Simulation summary

According to DFT (PBEsol), tetragonal BaMoO4 (+2.4% uniaxial strain along [100], other dimensions held) (remark: without LO-TO splitting) has a highest-frequency Γ mode without LO–TO splitting of 886 cm⁻¹. In the lab, unstrained BaMoO4 (I41/a) shows a highest zone-centre phonon of 892 cm⁻¹ (spontaneous Raman). At the PET-MAD-S 1.6 (machine-learned potential) level, TiNbRh6Tl4 in #65 (remark: without LO-TO splitting) shows a highest-frequency Γ mode without LO–TO splitting of 301 cm⁻¹. At the HSE06 hybrid DFT level, WTi2C2Si in #194 (remark: without LO-TO splitting) shows a highest-frequency Γ mode without LO–TO splitting of 663 cm⁻¹. According to r2SCAN+U, Ca2VWO6 in P21/c (remark: without LO-TO splitting) has a highest-frequency Γ mode without LO–TO splitting of 741 cm⁻¹.